delta-Pd2Al3, P = 1.5 GPa by TM -> computed band gap 0.0 eV
BaZnTe2O7 in Ama2, no. 40, P = 7.5 GPa by r2SCAN -> computed band gap 2.5 eV
ε-Bi2O3 in Pccn, +2% uniaxial strain along [100] by HSE06 -> computed band gap 3.2 eV; vs measured: unstrained Bi2O3 (phase not stated): band gap 2.8 eV (300 K, direct)
Rb2PdCl3F in Amm2, no. 38 by HSE06 -> computed band gap 3.2 eV
beta-O in R-3m, no. 166 by HSE06+D3 -> computed band gap 4.3 eV
C6H16Ga2Cl4N2 in P-1, no. 2 by MGGAC -> computed band gap 5.8 eV
Ag3GeTe4 in Pm-3m by r2SCAN+rVV10 -> computed band gap 0.0 eV
BaSrMgPd in R3m by r2SCAN+rVV10 -> computed band gap 0.0 eV
YLuV2O8 in I-4, no. 82 by HSE06 -> computed band gap 4.3 eV
ScGe2GaSe5 in P3m1, no. 156 by HSE12s -> computed band gap 0.0 eV
ScIn2F5 in C2/c, no. 15 by HSE06 -> computed band gap 2.8 eV
CaLaCuTeSe2 in Cmcm by HSE06 -> computed band gap 1.6 eV
Ta3O7F in Cmm2, no. 35 by HSE06 -> computed band gap 3.9 eV
PtVO4 in I41md, no. 109 by HSE06 -> computed band gap 2.1 eV
KBiZn4O7 in P63mc, no. 186 by HSE06 -> computed band gap 1.5 eV
Al10Ge2O19 in P1, no. 1 by HSE06 -> computed band gap 4.3 eV
Ti4MoAl3 in I4/mmm, no. 139 by HSE06 -> computed band gap 0.0 eV
Sn2MgO3 in Pmn21, +2% biaxial strain in the (001) plane, other dimensions held by BLYP -> computed band gap 1.6 eV
In3Bi2 in P-3m1, on the lattice of In3Sb2 by HSE03 -> computed band gap 0.0 eV
tetragonal AgO by HSE06 -> computed band gap 0.9 eV; vs measured: AgO (P21/c): band gap 1.1 eV (upper end of a quoted experimental range)
In3Ga2AsSb4 in Imm2 by HSE06 -> computed band gap 0.2 eV
HgGeTe in P3m1, no. 156 by r2SCAN+rVV10 -> computed band gap 0.0 eV
Li2HfTiPt2Ga2 in P-4m2, no. 115 by HSE06 -> computed band gap 1.7 eV
SbInO3 in Pna21, no. 33 by HSE06 -> computed band gap 3.6 eV
MgZnO2 in Pmmn, no. 59, +1.5% equibiaxial strain in (100), other strain components zero by PBEsol -> computed band gap 2.2 eV; vs measured: Mg0.5Zn0.5O (alloy): band gap 4.5 eV (film)
BaPbS2 in Pm, no. 6, at the lattice parameters of BaSnS2 by PBEsol+D3 -> computed band gap 1.1 eV
K2ReF7 in C2/c, no. 15 by r2SCAN -> computed band gap 2.2 eV
Rb4CuAgP2 in C2/m, 1 + 1 superlattice by HSE06 -> computed band gap 1.9 eV
Mg3La3IrPd2 in P-62m, no. 189 by PBEsol -> computed band gap 0.0 eV
C2H3N3OS in P-1, no. 2 by r2SCAN+rVV10 -> computed band gap 3.5 eV
SiSSe in Ima2, no. 46, P = 4 GPa by rVV10 -> computed band gap 1.4 eV
cation-ordered wurtzite Zn3WN4 by G0W0 with spin-orbit coupling -> computed band gap 3.8 eV; vs measured: band gap 4.0 eV (powder, diffuse reflectance)